Q: What does DFT (r2SCAN) give for hexagonal SrZn$_{2}$ (P6$_{3}$/mmc)?
A: The volume per atom is 22.2 Å³ per atom.
Experimentally, SrZn2 (Imma) has a volume of 24.28 Å³/atom (diffraction).

Q: What does r2SCAN+rVV10 give for monoclinic La$_{6}$Co$_{2}$N (C2/m)?
A: The logarithmic derivative of the magnetic moment with respect to volume is 2.85 and the bulk modulus (K) is 23.8 GPa.

Q: What does DFT (r2SCAN) give for cubic aluminium phosphide(100) (outermost layer half a layer of Al, subsurface P)?
A: The specific surface energy is 1.51 J/m².

Q: What does r2SCAN+U give for tetragonal vanadium(IV) oxide (I4/m)?
A: The Curie point T$_{c}$ is 105 K, the magnetic transition temperature (MFA) is 150 K, the Θ$_{CW}$ is 150 K, the bandwidth of the spin-wave dispersion is 117 meV, the spin-wave stiffness coefficient is 120 meV Å² and the exchange stiffness coefficient is 1.3 pJ/m.
Measurements on VO2 (rutile, P42/mnm) find a Curie-Weiss temperature of -720 K (magnetic susceptibility).